- amorphous Ge26S74: r²SCAN+rVV10 (remark: a learned potential made the glass; this method failed its lab check; its conductivities tend to be low) kAF (T = 100 K) 0.147 W/(m·K), kAF (T = 150 K) 0.165 W/(m·K), kAF (T = 200 K) 0.175 W/(m·K), kAF (T = 250 K) 0.180 W/(m·K), kAF (T = 400 K) 0.188 W/(m·K), kAF (T = 500 K) 0.190 W/(m·K)
- Ca-Mn-Al compound CaMnAl11 [#12]: r2SCAN largest sphere-integrated spin magnetisation 2.70 μ_B
- Ag3AsSe4 [Pmn21]: r²SCAN+rVV10 ΔHf -0.09 eV/atom
- K3MnCr2Se6 (potassium manganese chromium selenide) [#12]: r2SCAN magnetic moment 0.83 μB per atom
- germanium monosulfide (GeS) [#51]: r²SCAN+rVV10 magnitude of CQ(S) 30.8 MHz, max. NQR freq. (S) 15.8 MHz
- LaAu2(SO4)4(10-1) surface [#12], top layer 2 O, then 2 O, 2 O and 2 S, from the bulk band edges: r2SCAN surface ionisation energy 7.12 eV
- TlTbSe2 (thallium terbium selenide) [#166]: r²SCAN+rVV10 C11 83.7 GPa, C12 23.2 GPa, C13 30.9 GPa, C33 78.4 GPa, C44 30.7 GPa, C14 12.5 GPa
- CaSnS3 [Pnma]: r2SCAN ΔHf -1.22 eV/atom
- TiMnO3-II: HSE06 (remark: not the ground state) highest spin moment of any atom 4.554 μ_B; vs expt.: ordered moment 3.9 μB (for Mn, at 2 K, by neutron diffraction)
- Ag2NiGaF8 (silver nickel gallium fluoride) [#10]: r²SCAN+U C46 14.5 GPa
- K2RuOs3O12 (potassium ruthenium osmium oxide) [#5]: r2SCAN electric field gradient Vzz at K -0.91 ×10²¹ V/m², electric field gradient asymmetry η at the potassium nucleus 0.25, magnitude of CQ(K) 1.32 MHz, max. NQR freq. (K) 0.668 MHz, electric field gradient asymmetry η at the ruthenium nucleus 0.96
- V-Cr compound V2Cr3 [#139], (110) plane strained biaxially by +1%, remaining dimensions unchanged: PBEsol N(E) within ~0.2 eV of EF 0.658 states/eV per atom, energy difference ΔE with respect to the unstrained lattice 4.023 meV/atom, average in-plane stress (tensile positive) 5.273 GPa